Calculated properties

MgTe6O13 [R-3, No. 148] by DFT (r2SCAN) → energy above hull 1 meV/atom, cohesive energy 3.89 eV/atom, density 5.76 g/cm³, formation energy with spin-orbit coupling -1.261 eV/atom; vs experiment: formation enthalpy = -2526 kJ/mol (at 298 K, by acid-solution calorimetry)
Tl2SnF4 [P21/m, No. 11] by DFT (r2SCAN) → energy above hull 43 meV/atom, cohesive energy 3.66 eV/atom, density 7.03 g/cm³, formation energy with spin-orbit coupling -2.037 eV/atom